Crystal & Space group & System & expt. & Method & Calculated minimum vertical band gap [eV] \\
\hline
wurtzite ZnS & P6$_{3}$mc & -2% [0001] uniaxial strain & unstrained ZnS (2H, P63mc): band gap 3.91 eV (2 K, gap at Gamma) & HSE06@PBE & 3.541 \\
zinc-blende AlAs & F$\bar{4}$3m & under an applied pressure of 2 GPa & AlAs (zincblende, F-43m) at ambient pressure: smallest direct gap 3.14 eV (300 K, transmission) & DFT (LDA) & 1.973 \\
α-GeTe & R3m & - & - & HSE06@PBE & 0.780 \\
zinc-blende ZnSe & - & - & band gap 2.6 eV (0 K) & TASK & 2.917 \\
(11$\bar{2}$0) rhombohedral InAl$_{4}$P$_{2}$As$_{3}$ surface & R3m & 4.0 Å thick layer & - & DFT-PBE & 2.127 \\
villiaumite (NaF) & - & - & band gap 11.5 eV (approximate value) & PBE+SOC & 6.494 \\
rock-salt BaS & Fm-3m & at 0.5 GPa & BaS (NaCl type, Fm-3m) at ambient pressure: smallest direct gap 3.94 eV (single crystal, 2 K, direct gap at X point) & HSE06@PBE & 3.120 \\
cubic WO$_{3}$ & - & - & WO3 (P21/c): smallest direct gap 3.5 eV (direct optical gap, photoelectrochemical) & GW (G0W0 from PBE) & 2.073 \\
beta-Ge$_{3}$N$_{4}$ & P6$_{3}$/m & under biaxial strain of +1% in the (0001) plane & - & r2SCAN+D3(BJ) & 1.995 \\
(11$\bar{2}$0) rhombohedral MgZnO$_{2}$ surface & R$\bar{3}$m & 7.6 Å thick layer & MgZnO2 (alloy, P63mc): band gap 4.5 eV (film) & DFT-PBE & 0.709 \\
rock-salt LiI & - & under an applied pressure of 0.5 GPa & LiI (Fm-3m) at ambient pressure: band gap 6.0 eV & DFT-r2SCAN & 5.331 \\
rhombohedral NaInSe$_{2}$ & R$\bar{3}$m & under biaxial strain of -3.6% in the (0001) plane & - & r2SCAN+D3(BJ) & 1.742 \\
TiNiSi & F-43m & +2.4% uniaxial strain along [001] & - & DFT-HSE06 & 1.680 \\
trigonal ScCuS$_{2}$ & P3m1 & under an applied pressure of 3 GPa & ScCuS2 (P3m1) at ambient pressure: smallest direct gap 2.3 eV (optical absorption) & GW (G0W0 from LDA) & 2.661 \\
rock-salt TlBr & Fm-3m & - & TlBr (CsCl structure, Pm-3m): smallest direct gap 3.02 eV (4.2 K, X6+ to X6-) & DFT (LDA) & 1.599 \\
delafossite CuAlO2 & R-3m & - & - & WC & 2.555 \\
NaBr & Cmcm & - & NaBr (Fm-3m): optical gap 6.7 eV (lowest absorption peak) & HSE06@PBE & 4.859 \\
zinc-blende InP & - & -1% [111] uniaxial strain & unstrained InP (F-43m): band gap 1.41 eV (direct) & DFT-HSE06 & 1.307 \\
orthorhombic CdHg$_{2}$Zn$_{2}$Te$_{5}$ & Imm2 & +2.25% axial strain along [100] at fixed cross-section & - & DFT-r2SCAN & 0.385 \\
B4 ZnO & - & +2% [0001] uniaxial strain & unstrained ZnO (wurtzite, P63mc): band gap 3.2 eV & HSE06@PBE & 2.515 \\
tetragonal TiSi$_{2}$C$_{3}$ & I$\bar{4}$m2 & under biaxial strain of +3% in the (001) plane & - & DFT-PBE & 0.887 \\
BN & F-43m & +3.6% uniaxial strain along [001], other dimensions held & BN (hexagonal (layered), P63/mmc): smallest direct gap 6.42 eV (film, 300 K, photocurrent excitation spectroscopy) & DFT-r2SCAN & 9.164 \\
GaBP2 & R3m & +1% biaxial strain in the (0001) plane & - & PBE0@PBE & 2.649 \\
MgCdSe2 & P3m1 & - & - & HSE06@PBE & 2.136 \\